DFT results

Calculations on O7PSSc in P1 with hybrid DFT (HSE06) yield a calculated direct band gap of 6.71 eV.
Calculations on CGaN5Sr4 in P21/c with hybrid DFT (HSE06) yield a calculated direct band gap of 2.57 eV.
With hybrid DFT (HSE06), we obtain for Mg7Sn2Te3 in R3m a calculated direct band gap of 0.77 eV.
Calculations on CsHg2I5 in R3 with r²SCAN+rVV10 yield a calculated direct band gap of 1.84 eV.
With r²SCANh, we obtain for O6Pb2SnTi in P4mm a calculated direct band gap of 3.47 eV, a volumetric mass density of 8.55 g/cm³ and an energy relative to the most stable decomposition products of 38 meV/atom.
With r²SCANh, we obtain for CoF4 in P21/c a calculated direct band gap of 2.08 eV and a volumetric mass density of 3.66 g/cm³.
With hybrid DFT (HSE06), we obtain for Ge7Sb2Se10 in Cm a calculated direct band gap of 0.49 eV.
With hybrid DFT (HSE06), we obtain for NaO3V in R3c a calculated direct band gap of 3.63 eV. Measurements on NaO3V (C2/c) find a band gap of 3.1 eV (powder, 295 K, diffuse reflectance).
With hybrid DFT (HSE06), we obtain for wulfenite (MoO4Pb) a calculated direct band gap of 3.76 eV.
Calculations on F6InNaRb2 in Fm-3m with PBE0 yield a calculated direct band gap of 8.48 eV, a volumetric mass density of 4.20 g/cm³ and an energy relative to the most stable decomposition products of -32 meV/atom.
With hybrid DFT (HSE06), we obtain for Cs2NaLuCl6 in P-3m1 a calculated direct band gap of 6.73 eV.
With r²SCAN+U+rVV10, we obtain for HO4V2 in Pmc21 a calculated direct band gap of 0.63 eV.
Calculations on Cl2HKV in Cmcm with hybrid DFT (HSE06) yield a calculated direct band gap of 4.17 eV.
Calculations on BrF2GeK in P21/m with hybrid DFT (HSE06) yield a calculated direct band gap of 4.64 eV.
With hybrid DFT (HSE06), we obtain for BaK2MgSb2 in Pmc21 a calculated direct band gap of 1.17 eV and a volumetric mass density of 3.71 g/cm³.
With hybrid DFT (HSE06), we obtain for KNbSe2 in P63/mmc a calculated direct band gap of 1.42 eV.